| Crystal | Space group | Case | Theory | Remark | Result | measured |
|---|---|---|---|---|---|---|
| PtGeSi | P2₁/c, No. 14 | - | DFT-r2SCAN | - | bulk modulus 133 GPa | - |
| LaScOs | P4/nmm, No. 129 | - | DFT-PBEsol | - | bulk modulus 93 GPa | - |
| orthorhombic Mo₂C(010)/cubic Fe₄N(111) interface | - | - | r²SCAN+rVV10 | - | work of separation 4.70 J/m²; shortest distance across 2.02 Å; contact potential -0.342 eV | - |
| Y₁₁Mg₉Ni₄ | Cmmm, No. 65 | - | DFT-r2SCAN | - | nearest neighbours (Y–Ni) 2.75 Å; nearest neighbours (Mg–Ni) 3.05 Å; nearest neighbours (Y–Mg) 3.17 Å | - |
| CrB₂ | Cmmm, No. 65 | parallel spins | DFT (LDA) | - | largest spin moment on one atom 0.583 μB | CrB2 (hexagonal C32 (AlB2-type), P6/mmm): ordered moment 0.5 μB (single crystal, for Cr, neutron scattering) |
| Cu2CdSnSe2S2 | Fmm2 | holes | r²SCAN with spin–orbit coupling | The undoped crystal's own electrons and holes change the coefficient by 10 μV/K or more up to 10¹⁸ per cm³ at 300 K, up to 10¹⁹ at 600 K and up to 10²⁰ at 900 K, and the second set's often at heavier doping and lower temperature too. Those values, of which some even have their sign reversed, hang on the gap, and on giving electrons and holes the same relaxation time. r2SCAN usually makes a gap too narrow. HSE06 gives these bands a gap of 0.82 eV | Seebeck coefficient at 300 K (doping 1e+18 per cm³) 363 μV/K; Seebeck coefficient at 300 K (doping 1e+19 per cm³) 367 μV/K; Seebeck coefficient at 300 K (doping 1e+20 per cm³) 199 μV/K; Seebeck coefficient at 300 K (doping 1e+21 per cm³) 71 μV/K | - |
| KSrMnO₄ | P2₁2₁2₁, No. 19 | - | r²SCAN+U | - | electron density of states mass 4.7 m_e; effective density of conduction states at 300 K 2.6e+20 per cm³; distance to the next conduction band of its spin 0.00 eV; distance to the conduction bottom of the other spin 0.85 eV; hole mass 4.7 m_e; hole density of states mass 3.4 m_e | - |
| α-quartz GeO₂ | - | chlorine interstitial migration, charge state +1 | RPA+ on HSE06's orbitals | this method missed its lab check | migration barrier (along [0 0 1]) 0.90 eV | - |
| LiGaF₄ | Cmmm, No. 65 | - | DFT-r2SCAN | - | electrons per atom (filled shells, Ga 4s) 0.4; band centre from the valence band top (filled shells, Ga 4s) -5.01 eV; electrons per atom (filled shells, Ga 4p) 0.6; band centre from the valence band top (filled shells, Ga 4p) -3.12 eV; electrons per atom (filled shells, F 2p) 5.7; band centre from the valence band top (filled shells, F 2p) -1.64 eV | - |
| Cs₃Np₃ZrS₈ | R-3m, No. 166 | - | r²SCAN+rVV10 | - | energy above hull 21 meV/atom; cohesive energy 5.10 eV/atom; density 5.22 g/cm³; formation energy with spin-orbit coupling -1.853 eV/atom | - |
| CsCePdCl₆ | C2, No. 5 | - | r²SCAN+U | - | energy of formation -1.9 eV/atom | - |
| Ca₃MgCu₂ | C2/m, No. 12 | - | DFT-r2SCAN | - | energy of formation -0.1 eV/atom | - |
| Ba3CrTi2O9 | C2/m | - | r²SCAN+U | - | Neel temperature 24 K; mean field temperature 41 K; Curie Weiss temperature -36 K; magnon bandwidth 11 meV; fastest magnon speed 7.1 km/s; slowest magnon speed 1.5 km/s | - |
| Ba₃Fe₂O₈ | C2/m, No. 12 | double counting: following, bands: r2scan, kelvin: 600 | r²SCAN+DMFT at 600 K | - | magnetic ions' share of the states at the poorer edge of the gap by DMFT, taken as 0 if there is no gap or a wide band sets it 0.00 % | - |
| ThOSe | P4/nmm, No. 129 | thorium self-interstitial (Thᵢ), in the growth limit that most favours this defect | r²SCAN with HSE06 band edges | further charges may be stable | formation energy with Fermi level at valence band top (charge +4) 2.29 eV; formation energy with Fermi level at valence band top (charge +3) 3.46 eV; formation energy with Fermi level at valence band top (charge +2) 4.90 eV | - |
| WS2 on SnS2 | - | - | r²SCAN+rVV10 with HSE06 band edges | - | electron barrier from the lower sheet into the upper 1.11 eV | - |
| RbCuThTe₃ | Cmcm, No. 63 | - | r²SCAN+rVV10 | - | distance to the next valence band 0.17 eV | - |
| Li₂ScPaSe₄ | P2/m, No. 10 | - | DFT-r2SCAN | - | states at the Fermi level per eV per atom of its element (Sc 3d) 0.91; states at the Fermi level per eV per atom of its element (Pa 6d) 0.31; states at the Fermi level per eV per atom of its element (Pa 5f) 1.44; states at the Fermi level per eV per atom of its element (Se 4p) 0.040 | - |
| SrZnSi(11-20) | P6₃/mmc, No. 194 | 6.4 Å thick film | DFT (LDA) | - | work function 3.8 eV | - |
| Cs₃KHg₂Cl₈ | P-3m1, No. 164 | - | DFT-HSE06 | - | calculated band gap 4.5 eV | - |
| tetragonal Si₃Ge(112) [diamond structure (110)]/zinc-blende BeTe(110) interface | - | - | r²SCAN+rVV10 | - | work of separation 1.78 J/m²; shortest distance across 2.23 Å; interface dipole 0.558 eV | - |
| SnGeO₃ | P2₁/c, No. 14 | - | DFT-r2SCAN | - | r2SCAN gap without the coupling 2.26 eV | - |
| barium tetragermanate-type BaSi₄O₉ | P321, No. 150 | barium monovacancy (V_Ba) | DFT-HSE06 | - | transition level above valence band (0/-2) 1.24 eV; transition level below conduction band (0/-2) 5.21 eV | - |
| MgZnTe₂ | P-4m2, No. 115 | magnesium self-interstitial (Mgᵢ), in the growth limit that most favours this defect | r²SCAN+rVV10 with HSE06 band edges | - | formation energy with Fermi level in mid gap 1.69 eV | - |